DFT results

formula; symmetry; case; experiment; method; remark; result
triclinic TaI2Cl3; P-1; H_i, in the growth that favours it most; -; r2SCAN+rVV10 with HSE06 band edges; -; defect formation energy at mid-gap 1.28 eV
monoclinic titanium oxide Ti3O5; C2/m; -; band gap 0.14 eV; r²SCAN; -; computed band gap 0.00 eV
orthorhombic intermetallic VMoIrRh; Pmmm; -; -; PBEsol; -; volume per atom 13.9 Å³/atom
orthorhombic neodymium europium vanadium selenide Nd2EuVSe6; P21212; -; -; r²SCAN; -; formation enthalpy -1.82 eV/atom
NbPd2; Immm; -3% biaxial strain in the (100) plane; -; HSE06; without LO-TO splitting; ω_max(Γ) 225 cm^-1
Ba3TiS5 (001)/SiC (100) (F-43m) interface; -; -; -; r2SCAN+rVV10 with HSE06 band edges; -; "valence band offset (Ba3TiS5 relative to SiC) -0.50 eV; conduction band offset (Ba3TiS5 relative to SiC) -0.52 eV"
LaSc0.75V0.25O3; Pnma; random substitutional alloy; -; r2SCAN+U; -; average magnitude of the local V spin moment (atomic spheres) 1.51 μ_B
cubic intermetallic YAl2; Fd-3m; -; formation enthalpy -0.554 eV per atom (at 298 K, by high-temperature Calvet calorimetry); r²SCAN; -; formation enthalpy -0.58 eV/atom
tetragonal barium lanthanum manganese oxide BaLaMnO4; I4mm; -; -; r²SCAN; -; magnetic moment per atom 0.57 μ_B/atom
(101)-oriented tetragonal EuCuTeF surface; P4/nmm; terminated by Te over CuF, from the bulk band edges; -; r²SCAN; -; valence band maximum below the vacuum level 3.64 eV
Ca3Mo2Si3O12; Ia-3d; -; -; HSE06; -; maximum absolute site-projected moment within Mo spheres 1.75 μ_B
Os (0001)/TaN (11−20) (ε-TaN type) interface; -; -; -; r2SCAN+rVV10; -; "interfacial work of separation 3.10 J/m^2; work of adhesion (capped at twice the metal surface energy) 3.10 J/m^2; equilibrium contact angle 98.6 deg; interlayer distance at the interface 1.88 Å"
cubic Na3AsS4; I-43m; -; -; r²SCAN; -; volume per atom 21.9 Å³/atom
B27 HfB; -; -; -; r²SCAN; -; "Hf 5d contribution to N(E_F) in states per eV per Hf atom 0.62; B 2p contribution to N(E_F) in states per eV per B atom 0.084"
monoclinic CsAtBr4; C2/c; -; -; r2SCAN+rVV10; -; "energy above hull (E_hull) 0.0 meV atom⁻¹; calculated density 4.80 g/cm^3; formation enthalpy with spin-orbit coupling -0.891 eV/atom"
Y4TaN5; I4; -; -; r²SCAN; -; "bare plasma frequency ω_pl 4.65 eV; root-mean-square Fermi velocity 7.18 ×10⁵ m/s; ρ·λ 16.5 ×10⁻¹⁶ Ω m²; lowest plasma frequency ω_p 4.45 eV; ħω_p (max) 5.03 eV; resistivity–mean free path product along the best axis 14.3 ×10⁻¹⁶ Ω m²"